Calculated properties

Formula; Symmetry; Case; Theory; Remark; Result; expt.
YAl7N8; Cm, no. 8; nitrogen self-interstitial, at the chemical potential limit most favorable to the defect; r2SCAN with HSE06 band edges; -; formation energy with Fermi level in mid gap 3.86 eV; -
CaNi4GeP2; P4/mmm, no. 123; -; r²SCAN; -; "mean Bader basin volume (Ca) 11.8 Å³; mean Bader basin volume (Ni) 12.4 Å³; mean Bader basin volume (Ge) 14.4 Å³; mean Bader basin volume (P) 17.0 Å³"; -
Cu2TeBr6; R-3; +2.4% uniaxial strain along [1-100], other dimensions held; HSE06+D3; without LO-TO splitting; highest zone-center phonon frequency 191 cm⁻¹; -
Pb2CrOsO6; R-3, no. 148; wavelength: 193; HSE06 with independent particles; -; "absorption coefficient at 193 nm on HSE06's bands 87.82 per μm; electronic permittivity by independent particles on HSE06's bands 6.72"; -
Sr2H3Cl; P-3m1, no. 164; -; r²SCAN; -; "energy above hull 17 meV/atom; cohesive energy 3.21 eV/atom; density 3.49 g/cm³"; -
InGa2; Imma, no. 74; -; r²SCAN; -; "mean Bader charge (In) 0.27 e; mean Bader charge (Ga) -0.13 e"; -
Sr2MnTe2F2; P-4m2, no. 115; neutral strontium vacancy, 28-atom host supercell; mBEEF; doubtful; "net spin moment of the cell 0.444 μB; largest spin moment on one atom 4.328 μB"; -
Er2Rh3Ge; R-3m; -; r²SCAN; -; resistivity times mean free path along worst axis 20.9 ×10⁻¹⁶ Ω m²; -
GaAlSe2; P-6m2, no. 187; -; r2SCAN+rVV10; -; "density 4.27 g/cm³; energy above competing phases 44 meV/atom; cohesive energy 3.79 eV/atom"; -
RbAsP2O8; P-3, no. 147; -; r2SCAN shifted to the HSE06 gap; -; "refractive index at long wavelengths 1.63; electronic permittivity 2.66; refractive index at 589 nm 1.65; birefringence at long wavelengths 0.042; birefringence at 589 nm 0.047; Abbe number 57"; -
As2Te3(100) (C2/m) on a PbTiO3(100) (P4mm) substrate; -; -; r2SCAN+rVV10; -; "work of separation 0.29 J/m²; shortest distance across 2.92 Å; interface dipole -0.35 eV"; -
TaNb2Au6Pb3; Cmmm; -; GGA-PBEsol; -; "density of states within about 0.4 eV of the Fermi level 0.587 states/eV per atom; shear modulus (Hill average) 26.38 GPa; Young's modulus (Hill average) 73.39 GPa; Poisson's ratio (Hill average) 0.391; longitudinal speed of sound in a polycrystal 3.119 km/s; transverse speed of sound in a polycrystal 1.319 km/s"; -
SrZrO3(100) (Pm-3m) on a HfPdSn(100) (F-43m) substrate; -; -; r2SCAN+rVV10; -; "work of separation 1.57 J/m²; shortest distance across 2.07 Å; interface dipole -1.65 eV"; -
niobium iron antimonide half-Heusler; -; 121Sb nuclear gamma resonance (NGR) spectrum; r²SCAN; -; "isomer shift against InSb (Sb) 3.19 mm/s; quadrupole coupling (Sb) 0.00 mm/s"; -
Rh2Ga; I4/mmm, no. 139; -; r²SCAN; -; "field gradient Vzz (Rh) 0.50 ×10²¹ V/m²; field gradient's asymmetry (Rh) 0.00; field gradient Vzz (Ga) -2.16 ×10²¹ V/m²; field gradient's asymmetry (Ga) 0.00; quadrupole coupling size (Ga) 8.95 MHz; highest NQR line (Ga) 4.47 MHz"; -
MgZrCuAg; F-43m, no. 216; -; DFT-LDA; -; volume 17 Å³ per atom; -
C8H6Cu2I2N2; P21/c; -; r2SCAN+rVV10; -; "energy above hull 208 meV/atom; cohesive energy 4.85 eV/atom; density 3.30 g/cm³; formation energy with spin-orbit coupling -0.024 eV/atom"; -
Ba3PbUS6; R-3c; -; HSE; -; calculated band gap 2.5 eV; -
Bi12RuO20; I23, no. 197; -; r2SCAN shifted to the HSE06 gap; -; "refractive index at long wavelengths 2.41; electronic permittivity 5.79; refractive index at 589 nm 2.80; onset of direct absorption at 1 per μm 2.11 eV; calculated onset above band gap 0.03 eV; onset of direct absorption at 10 per μm 2.30 eV"; -
In2WO6; P321, no. 150; -; HSE; -; calculated band gap 4.3 eV; -
MgGa2Te4; R-3m, no. 166; -; HSE; -; "calculated least direct gap 0.64 eV; calculated band gap with spin-orbit coupling 0.36 eV; calculated least direct gap with spin-orbit coupling 0.36 eV"; -
AuIn3Sn; C2/m, no. 12; -; r²SCAN; -; "electrons per atom (filled shells, Au 5d) 9.5; band centre from the Fermi level (filled shells, Au 5d) -5.40 eV; electrons per atom (filled shells, In 5s) 1.3; band centre from the Fermi level (filled shells, In 5s) -4.91 eV; electrons per atom (filled shells, In 5p) 1.8; band centre from the Fermi level (filled shells, In 5p) -3.53 eV"; -
Rb2VBr4; I4/mmm; -; r2SCAN+U+rVV10; -; "field gradient Vzz (Rb) -0.81 ×10²¹ V/m²; field gradient's asymmetry (Rb) 0.00; quadrupole coupling size (Rb) 2.62 MHz; highest NQR line (Rb) 1.31 MHz; field gradient Vzz (V) -1.52 ×10²¹ V/m²; field gradient's asymmetry (V) 0.00"; -
CaHf2TiN4; Imma, no. 74; -; r²SCAN; -; volume 12 Å³ per atom; -
ErHP4O12; P2_1/c, no. 14; -; r²SCAN; -; "field gradient Vzz (H) 2.64 ×10²¹ V/m²; field gradient's asymmetry (H) 0.15; quadrupole coupling size (H) 0.183 MHz; highest NQR line (H) 0.144 MHz"; -
CdS0.4375Se0.3125Te0.25/GaSb heterojunction, coherently strained to (110)-oriented GaSb; -; -; HSE06 + SOC; -; "hole barrier from the first layer into the second -1.326 eV; calculated first layer's gap 1.352 eV; calculated second layer's gap 0.593 eV"; -
Pd2AuTe6; P-31m, no. 162; -; PET-OMAD-S (machine-learned potential); -; volume 24 Å³ per atom; -
BClBrI; P21/m; -; rVV10; -; lowest optical phonon at the zone centre (negative if imaginary) 24.27 cm⁻¹; -
amorphous Zn0.56Si0.24In0.12Ga0.08Ox; -; -; r2SCAN+rVV10; "a learned potential made the glass; this method failed its lab check; its conductivities tend to be low"; "Allen-Feldman thermal conductivity (100 K) 0.410 W/(m K); Allen-Feldman thermal conductivity (150 K) 0.519 W/(m K); Allen-Feldman thermal conductivity (200 K) 0.588 W/(m K); Allen-Feldman thermal conductivity (250 K) 0.634 W/(m K); Allen-Feldman thermal conductivity (400 K) 0.708 W/(m K); Allen-Feldman thermal conductivity (500 K) 0.732 W/(m K)"; -
TiVO4; Cmmm, no. 65; -; r2SCAN+U; -; "shear modulus 126 GPa; Young's modulus 324 GPa; Poisson ratio 0.28; density 4.45 g/cm³; hydrostatic bulk modulus 248 GPa; universal anisotropy index 1.3"; -
anti-NiAs-type niobium nitride; -; ε_[0001] = +0.8%, uniaxial; GGA-PBEsol; -; "density of states within about 0.2 eV of the Fermi level 0.204 states/eV per atom; mean Fermi velocity 4.562 10⁵ m/s; Drude plasma energy (mean over directions) 3.342 eV; Drude plasma energy (in the basal plane) 3.136 eV; Drude plasma energy (along c) 3.719 eV; resistivity times mean free path, ρλ (mean over directions) 21.80 10⁻¹⁶ Ω m²"; NbN (Fm-3m): plasma energy 7.17 eV (film, 295 K, Drude-Lorentz fit to published optical spectra), plasma energy 10.6 eV (film, ellipsometry)
Ni12GeSi3; P4/mmm, no. 123; -; r²SCAN; -; "permittivity at 633 nm (ε1) -14; permittivity at 633 nm (ε2) 31"; -